Computed values

crystal, symmetry, case, method, cell volume per atom [A^3/atom], experiment
ZnAlAsSe, "R3m, #160", -, DFT (r2SCAN), 22.8, -
Fe₂SeS₃, "Pm, #6", -, DFT (r2SCAN), 14.2, -
yellow-phase CsSnI3, Pnma, -, B3LYP, 50.9, "volume = 43.59 Å³/atom (300 K, diffraction)"
CeCu5Au, Pnma, -, DFT (r2SCAN), 15.2, volume = 15.53 Å³/atom (diffraction)
C₃H₉ISn, "P2₁/m, #11", -, r2SCAN+D3(BJ)-ATM, 13.7, -
CsTl₂AsO₄, "Imm2, #44", -, DFT (r2SCAN), 21.5, -
Ba₂NdPaO₆, "Fm-3m, #225", -, DFT (r2SCAN), 18.1, -
NiO, "P4₂/mmc, #131", -, OFR2, 9.6, NiO (Fm-3m): volume = 9.11 Å³/atom (diffraction)
BaMoW2Se3, P21/m, -, PET-MAD-S 1.6 (machine-learned potential), 22.8, -
Al4SiC4, P63mc, -1.5% biaxial strain in the (0001) plane, hybrid DFT (HSE06), 10.9, "unstrained Al4SiC4 (P63mc): volume = 11.20 Å³/atom (298 K, diffraction)"
NbVInC, "P6₃mc, #186", -, DFT-PBEsol, 14.2, -
SrHfPtAs₂, "I-4m2, #119", -, PET-OMat-S (machine-learned potential), 23.1, -
Ba₂LaTaO₆, "P2₁/c, #14", -, PET-MAD-S 1.6 (machine-learned potential), 16.2, -
SnP₂O₆F₂, "P-3, #147", -, r2SCAN+D3(BJ), 13.1, -
ScAl₃N₄, "R3m, #160", -1.5% biaxial strain in the (11-20) plane, MACE-MPA-0 (machine-learned potential), 11.4, -
Cu₅Au₄, "P-1, #2", -, DFT (r2SCAN), 14.3, -
LaAgGa₂, "Cmcm, #63", -, hybrid DFT (HSE06), 21.6, -
double perovskite Ba₂MgUO₆, -, -, DFT (r2SCAN), 14.8, -
LaRhAuGe2, P4/nmm, -, DFT (r2SCAN), 19.8, -
PH₄Br, "P4/nmm, #129", -, r2SCAN+rVV10, 12.7, -
Pd₅PtCu₆, "C2/m, #12", -, DFT (r2SCAN), 13.4, -
CaAu₄Bi₂, "R-3m, #166", -, SOGGA, 23.2, -
TaMoPt₄, "Pmmm, #47", -, r2SCAN+SOC, 15.4, -
C12H4F4Cl2O2, P-1, -, r2SCAN+D3(BJ), 12.3, -
CoFe₃(PO₄)₄, "Pm, #6", -, r2SCAN+U, 11.4, -
YCu₂Ge, "Cmcm, #63", -, DFT (r2SCAN), 16.8, -
Ni₉AuSi₂, "P4/mmm, #123", -, DFT (r2SCAN), 11.1, -
Mg₂Cd₃S₄Se, "R3m, #160", -0.75% biaxial strain in the (10-10) plane, DFT (r2SCAN), 24.8, -
Ti₂MoCu, "Fm-3m, #225", -, DFT (LDA), 14.1, -
perovskite RbCoF₃, -, -, BEEF-vdW, 15.2, -
CsInCl3, I4/m, -, DFT-PBE, 34.0, -
Fe₄IrPd₃, "P4/mmm, #123", -, DFT-PBEsol, 13.0, -